Calculated properties

* Fe5Rh6Zn (Immm, #71): DFT (r2SCAN) (remark: metallic, and in good metals electrons carry most of the heat) B/G 2.15, longitudinal sound velocity 5.87 km/s, transverse sound velocity 3.15 km/s, average sound speed v_avg 3.51 km/s, θD 440 K, minimum phonon thermal conductivity 1.2 W/m-K
* K2LiPuCl5 (Cmc21, #36): r²SCAN+U ΔE_hull 13 meV atom⁻¹, mass per unit volume 3.37 g/cm³
* Y3AuGa3 (C2/m, #12): DFT (r2SCAN) energy width ΔE of the hyperbolic window 0.00 eV, interband ε2 averaged over 800–2500 nm 35
* LuCu2O4 (I41/a, #88), +2% uniaxial strain along [001]: DFT (PBEsol) density of states within about 0.4 eV of the Fermi energy 0.408 states/eV per atom, spin polarization near the Fermi level 27.02 %, largest atomic spin magnetic moment 0.219 Bohr magnetons, strain energy 3.894 meV atom⁻¹, uniaxial stress (tension positive) 6.029 GPa
* YSc3GaN5 (R3m, #160): DFT (PBEsol) minimum optical phonon frequency ω_min at the Γ point (imaginary modes negative) 90.31 cm^-1
* KCuO (I4/mmm, #139): r²SCAN+rVV10 net magnetic moment μ 0.00 μB/atom
* rhombohedral NiS(11-20)/orthorhombic GeAsSe(001) interface: r²SCAN+rVV10 d_min (film–substrate) 3.35 angstrom, interfacial dipole energy 0.35 eV
* Zr2Ni3Cu3 (R32): EAM (force field) (remark: without LO-TO splitting) highest phonon wavenumber at q = 0 (without LO–TO splitting) 302 cm^-1
* B1 CsBr: r²SCAN+rVV10 shifted to the HSE06 gap E_onset (direct absorption, α = 10/μm) 6.11 eV, α at 589 nm (direct transitions only) 0.00 per μm, ideal solar cell efficiency η (thickness L = 0.5 μm, direct absorption) 0.0 %
* MgV4GaC2 (P-6m2, #187), neutral Vac_C center, 32-atom cell: r²SCAN+SOC density of states within about 0.4 eV of the Fermi energy 0.718 states/eV per atom
* Sr4Cl3FAt4 (I-42m, #121): r²SCAN+rVV10+SOC calculated lowest direct bandgap 2.998 eV
* C16H14 (C2/c, #15): r²SCAN+rVV10 shifted to the HSE06 gap n(0) 1.73, clamped-ion dielectric permittivity ε(∞) 2.99, index of refraction at 589 nm 1.75, Δn(λ → ∞) 0.020, birefringence (λ = 589 nm) 0.022, Abbe value 59
* Ru2Ir (C2/m, #12): DFT (r2SCAN) DOS at the Fermi level (SOC included) 0.79 per eV per atom, cohesion energy calculated with SO coupling 6.25 eV/atom
* L12 ScIr3 (Pm-3m): PBEsol + SOC electron-phonon coupling parameter λep 0.71, Σλ_ν/λ for the three lowest phonon branches (ν = 1–3) 34 %, SC transition temperature (Tc) 4.7 K, anisotropic superconducting transition temperature 4.9 K, McMillan Tc 4.9 K, critical temperature Tc estimated with the Allen–Dynes equation 5.1 K
* GaAlNP (P3m1, #156), +3% uniaxial strain along [0001]: HSE03 calculated VBM–CBM gap 0.00 eV
* CuCoSe2 (P-4m2, #115), on the lattice of MnCoSe2: r²SCAN+rVV10 (remark: doubtful: it relaxed to a cell whose proportions differ from the given one's by over 8%) net magnetic moment μ 0.84 μB/atom
* C8H10BrNO (P-1): r²SCAN+rVV10 electron effective mass at 24° from [11−1] 2.1 m₀, electron effective mass at 16° from [1−10] 2.5 m₀, electron effective mass at 13° from [101] 5.2 m₀
* Zn2VN3 (Cmc21, #36): DFT (r2SCAN) B/G 2.54, longitudinal sound velocity 6.94 km/s, transverse sound velocity 3.52 km/s, average sound speed v_avg 3.95 km/s, θD 522 K, minimum phonon thermal conductivity 1.5 W/m-K
* double perovskite Ca2InNbO6: r²SCAN+rVV10 a 5.495 angstrom, b 5.710 angstrom, c lattice constant 9.630 angstrom, β 124.97 deg
* alpha-quartz GeO2, +3% biaxial strain in the (0001) plane, other dimensions held: r²SCAN+D3(BJ) minimum optical phonon frequency ω_min at the Γ point (imaginary modes negative) 113.9 cm^-1, average ε∞ 2.888, orientationally averaged refractive index in the long-wavelength limit 1.699, birefringence Δn (ne − no) 0.018; vs experimental value: unstrained GeO2 (P42/mnm): electronic permittivity = 4.1 (in the basal plane); unstrained GeO2 (hexagonal, P3121): size of the birefringence = 0.04; unstrained GeO2 (quartz, P3121): refractive index = 1.735
* C4N5S3 (P-1), +2% biaxial strain in the (100) plane, other dimensions held: r²SCAN+D3(BJ) average nearest-neighbor distance ⟨dNN⟩ 1.428 angstrom, d_min(S–first shell) 1.620 angstrom, maximum distance from S to its first-shell neighbors 1.728 angstrom
* LiMg2Pt5 (I4/mmm, #139): DFT (r2SCAN) DOS at the Fermi level (SOC included) 0.49 per eV per atom, cohesion energy calculated with SO coupling 4.52 eV/atom
* Y3NTe3 (P21/c, #14): r²SCAN+rVV10 B/G 2.30, longitudinal sound velocity 3.93 km/s, transverse sound velocity 2.06 km/s, average sound speed v_avg 2.30 km/s, θD 226 K, minimum phonon thermal conductivity 0.48 W/m-K
* MgGaAl4 (Cmmm, #65): DFT (r2SCAN) unscreened Drude plasma frequency ħω_p 9.83 eV, smallest eigenvalue of the unscreened plasma frequency tensor 9.26 eV, lowest-energy plasmon 14.80 eV, LSPR quality factor −ε′/ε″ (λ = 633 nm) 1.3, αs (opaque sample) 12 %, visible transmittance T_vis at a film thickness of 10 nm 7 %